First-principles data

We ran r²SCAN with spin–orbit coupling on Cu₂ScCrO₄ in P-3m1, #164 and found that its spin magnetisation is 0.37 T.
When Tl5Te2Br in I4/mcm is calculated with r²SCAN+rVV10 (remark: has imaginary modes; without LO-TO splitting), the highest zone-center phonon frequency is 107 cm⁻¹.
We ran DFT-HSE06 on In substituting for Al in Ti3AlC in R-3m (1 in 7) and found that its density of states within about 0.4 eV of the Fermi level is 0.450 states/eV per atom.
We ran DFT-r2SCAN on Y₃Ru₂Zn₄ in C2/m, #12 and found that its colour CIELAB (L*) is 80, its colour CIELAB (a*) is 0.00, its colour CIELAB (b*) is 1 and its colour CIELAB (C*) is 1.
We ran r²SCAN+D3(BJ) on 3R-tungsten disulfide in R3m, #160 (shear strain of +1.2% between the [11-20] and [1-100] directions) and found that its lowest optical phonon at the zone centre (negative if imaginary) is 299.0 cm⁻¹.
We ran DFT-r2SCAN on K₃AgO₂ in Pnnm, #58 and found that its r2SCAN gap without the coupling is 2.12 eV.
We ran DFT-r2SCAN on MnRhPtGa in I-4m2, #119 and found that its mean Bader charge (Mn) is 0.95 e, its mean Bader charge (Rh) is -0.57 e, its mean Bader charge (Pt) is -1.03 e and its mean Bader charge (Ga) is 0.65 e.
When Rb4AuO in Cmcm is calculated with r²SCAN+rVV10, the absorption of a small sphere in water (400 to 700 nm) is 8.2 μm²/μm³ and the absorption of a small sphere in water (700 to 1350 nm) is 22 μm²/μm³.
When YHfRu2 in P4/mmm is calculated with DFT-r2SCAN, the wavelength (dip in reflectance) is 440 nm and the reflectance (dip in reflectance) is 38 %.
We ran r²SCAN+rVV10 on C₁₂H₂F₈N₂S₄ in P2₁/c, #14 and found that its electrons per atom (filled shells, C 2p) is 2.3, its band centre from the valence band top (filled shells, C 2p) is -5.91 eV, its electrons per atom (filled shells, H 1s) is 0.5, its band centre from the valence band top (filled shells, H 1s) is -7.62 eV, its electrons per atom (filled shells, N 2p) is 3.6 and its band centre from the valence band top (filled shells, N 2p) is -5.46 eV.
We ran DFT-r2SCAN on Ca₂Cu₄SnSb₃ in P-4m2, #115 and found that its interband ε2 (0.5 eV) is 51, its interband ε2 (0.75 eV) is 23, its interband ε2 (1 eV) is 15, its interband ε2 (1.25 eV) is 9.3, its interband ε2 (1.5 eV) is 8.3 and its interband ε2 (2 eV) is 11.
We ran r²SCAN+U on Zn₂MnTeO₆ in C2/c, #15 and found that its bulk over shear modulus is 2.89, its longitudinal sound speed is 6.12 km/s, its transverse sound speed is 2.98 km/s, its mean sound speed is 3.35 km/s, its Debye temperature is 437 K and its minimum lattice thermal conductivity is 1.3 W/(m K).
We ran r²SCAN+rVV10 with HSE06 band edges on 1L-MoSi₂N₄ on a Pt(111) electrode (remark: this method failed a lab check: a barrier's change between two contacts, against spectra) and found that its electron barrier is 1.41 eV and its hole barrier is 0.963 eV.
We ran DFT-r2SCAN on FeCoPt2 in Cmmm and found that its density is 15.3 g/cm³.
We ran r²SCAN with spin–orbit coupling on holes in HgCdSe2 in Pmn21 (remark: The undoped crystal's own electrons and holes change the coefficient by 10 μV/K or more up to 10¹⁸ per cm³ at 300 K, up to 10¹⁹ at 600 K and up to 10²⁰ at 900 K, and the second set's often at heavier doping and lower temperature too. Those values, of which some even have their sign reversed, hang on the gap, and on giving electrons and holes the same relaxation time. r2SCAN usually makes a gap too narrow. HSE06 gives these bands a gap of 0.56 eV) and found that its highest power factor over relaxation time (300 K) is 5.4 ×10¹⁰ W/(m K² s), its highest power factor over relaxation time (600 K) is 19 ×10¹⁰ W/(m K² s) and its highest power factor over relaxation time (900 K) is 35 ×10¹⁰ W/(m K² s).
We ran r²SCAN+rVV10 on glassy As₁₄Te₇₄Se₁₂ (remark: a learned potential made the glass) and found that its harmonic heat capacity (500 K) is 0.216 J/(g K) and its harmonic heat capacity (600 K) is 0.217 J/(g K).
We ran DFT-r2SCAN on Mg₂MnN₂ in C2/m, #12 (evaluated at temperature T = 300 K) and found that its lattice thermal conductivity within one 100 nm grain (a) is 7.5 W/(m K), its lattice thermal conductivity within one 100 nm grain (b) is 8.4 W/(m K) and its lattice thermal conductivity within one 100 nm grain (c) is 5.8 W/(m K).
We ran DFT-r2SCAN on a neutral Ti vacancy (site 2 of 3) in MgTi5 in P-6m2 (24-atom cell) (remark: doubtful: the cell, or its vacuum, may be too small for this result) and found that its mean outward shift of the defect site's first shell of neighbours is -0.048 Å.
When DyCo₃B₂ in P6/mmm, #191 is calculated with DFT-r2SCAN, the field gradient Vzz (Co) is 4.03 ×10²¹ V/m², the field gradient's asymmetry (Co) is 0.79, the quadrupole coupling size (Co) is 40.9 MHz, the highest NQR line (Co) is 8.18 MHz, the field gradient Vzz (B) is -0.22 ×10²¹ V/m² and the field gradient's asymmetry (B) is 0.13.
We ran HSE06 with spin–orbit coupling on YMgCuP₂ in P3m1, #156 and found that its undoped Seebeck coefficient (a, 600 K) is 177 μV/K, its undoped Seebeck coefficient (a, 900 K) is 95 μV/K, its undoped Seebeck coefficient (c, 600 K) is -129 μV/K and its undoped Seebeck coefficient (c, 900 K) is -43 μV/K.
We ran DFT-r2SCAN on cubic antiperovskite La₃AlN and found that its bulk modulus is 69 GPa.
When Nb4Mn4Ru4Al3Ga in P-43m is calculated with DFT-PBEsol, the formation energy is -0.38 eV per atom.
We ran DFT-r2SCAN on HfZrTiAg in P4mm and found that its plasma frequency is 2.78 eV, its rms Fermi velocity is 2.95 ×10⁵ m/s, its resistivity times mean free path is 21.2 ×10⁻¹⁶ Ω m², its lowest plasma frequency is 2.24 eV, its highest plasma frequency is 3.01 eV and its resistivity times mean free path along best axis is 18.4 ×10⁻¹⁶ Ω m².
When SbAsP₂ in Cm, #8 is calculated with rVV10, the volume is 26.2 Å³ per atom.
When RbTaN₂ in Pna2₁, #33 is calculated with DFT-HSE06, the computed band gap is 3.33 eV. In experiments on RbTaN2 (Pbca), the band gap is 2.5 eV (powder, diffuse reflectance).
We ran DFT (LDA) on TaPtGe in P2₁/m, #11 (remark: doubtful: it includes the strain energy of another functional's geometry) and found that its formation energy is -0.40 eV per atom.
When LuC₃O₆H₃ in R3m, #160 is calculated with DFT-r2SCAN (remark: without LO-TO splitting), the highest zone-center phonon frequency is 3085 cm⁻¹.
When antimony in I-43m, #217 is calculated with the RPA on formation and cohesion (on r²SCAN's orbitals), the cohesive energy by the RPA is 2.43 eV per atom and the formation energy by the RPA is 0.30 eV per atom. Measurements on Sb (R-3m) find a cohesive energy of 264.4 kJ/mol. Measurements on Sb (amorphous, IV, explosive) find a formation enthalpy of 0.11 eV/atom (298 K, relative to crystalline Sb III).
When LuHfCN in P4/mmm, #123 is calculated with DFT-r2SCAN, the bulk modulus is 214 GPa.
When O migration by the vacancy mechanism in Sc2O3 (bixbyite, charge +2) is calculated with DFT-HSE06 (remark: not checked against measurements), the migration barrier (one hop, over the second shortest distance, 2.74 Å) is 1.16 eV.
When ScNiF6 in R-3 (at 6 GPa) is calculated with DFT-PBEsol, the net magnetic moment is 0.12 μB per atom.
We ran DFT (LDA) on CdGaAsS in R3m and found that its lowest optical phonon at the zone centre (negative if imaginary) is 50.11 cm⁻¹.